DFT results

r²SCAN+rVV10 shifted to the HSE06 gap predicts that HgN₂Br₂ (space group C2/m, monoclinic) has an onset of direct absorption at 1 per μm of 4.41 eV, a theoretical onset above band gap of 0.38 eV, an onset of direct absorption at 10 per μm of 4.68 eV, a direct absorption at 589 nm of 0.00 per μm and an efficiency of an ideal solar cell 0.5 μm thick by direct absorption of 0.0 %.
r2SCAN meta-GGA predicts that Ho₂UO₆ (space group Immm, orthorhombic) (remark: 4f levels left out) has an energy above hull of 0.0 meV/atom and a density of 9.97 g/cm³.
r2SCAN meta-GGA predicts that RbNa(O₂)₂ (space group P1̄, triclinic) has an electron density of states mass of 4.1 m_e, an effective density of conduction states at 300 K of 2.1e+20 per cm³, a distance to the next conduction band of its spin of 0.06 eV, a distance to the conduction bottom of the other spin of 3.84 eV, a hole mass of 15 m_e and a hole density of states mass of 13 m_e.
r2SCAN meta-GGA predicts that PdZn₂Al (space group P4/mmm, tetragonal) has a nearest neighbours (Pd–Al) of 2.67 Å and a nearest neighbours (Zn–Zn) of 2.67 Å.
r²SCAN+rVV10 gives BaTe3 (space group P-421m) a mean on site force constant (Ba) of 43 N/m and a mean on site force constant (Te) of 74 N/m.
r2SCAN meta-GGA predicts that GdNi (space group Cmcm, orthorhombic) has a magnetic moment of 3.72 μB per atom. In experiments on GdNi (Cmcm), the saturation moment per atom is 3.6 μB (orthorhombic CrB type, earlier magnetization measurement).
r²SCAN+rVV10 gives La6P2Se3S (space group C2/m) an elastic constant (C44) of 79.0 GPa, an elastic constant (C55) of 35.1 GPa, an elastic constant (C66) of 29.9 GPa, an elastic constant (C15) of 23.1 GPa, an elastic constant (C25) of -12.5 GPa and an elastic constant (C35) of -10.0 GPa.
r2SCAN meta-GGA predicts that YTi2Ga2 (space group I4/mmm) (remark: metallic, and in good metals electrons carry most of the heat) has a bulk over shear modulus of 2.06, a longitudinal sound speed of 5.27 km/s, a transverse sound speed of 2.86 km/s, a mean sound speed of 3.19 km/s, a Debye temperature of 352 K and a minimum lattice thermal conductivity of 0.84 W/(m K).
r2SCAN meta-GGA predicts that a neutral nitrogen self-interstitial in In₃AlN₃P (space group P3m1, trigonal) (32-atom cell, from the pure elements) has a formation energy of 1.09 eV.
r2SCAN meta-GGA gives Fe2MnSi (space group Fm-3m) an interband ε2 (3 eV) of 29 and an interband ε2 (5 eV) of 9.1.
r²SCAN+rVV10 and r²SCAN predicts that In₅As₃Se₃ (space group Pmm2, orthorhombic) has a largest longitudinal e of 0.22 C/m², a largest longitudinal d of 5.0 pC/N, a largest shear d of 11.8 pC/N, a size of hydrostatic d of 0.9 pC/N, a largest longitudinal g of 46.4 mV m/N and a largest thickness coupling k2 of 0.6 %.
r2SCAN meta-GGA gives NiAs-type CrTe (space group P63/mmc) a volume of 23.8 Å³ per atom. When CrTe (P63/mmc) is measured, the volume is 21.31 Å³/atom (diffraction).